DFT results

Crystal & Space group & Method & Energy of Mn²⁺'s emission [eV] \\
\hline
Ge$_{3}$Mg$_{2}$O$_{8}$ & C2/m & a hybrid's calculation of manganese's light (HSE06 ΔSCF on r2SCAN+U's structure, scaled to measurement) & 1.779 \\
HgMg$_{4}$S$_{5}$ & R3m & a hybrid's calculation of manganese's light (HSE06 ΔSCF on r2SCAN+U's structure, scaled to measurement) & 2.16 \\
GeN$_{4}$SiZn$_{2}$ & P2$_{1}$ & a hybrid's calculation of manganese's light (HSE06 ΔSCF on r2SCAN+U's structure, scaled to measurement) & 2.07 \\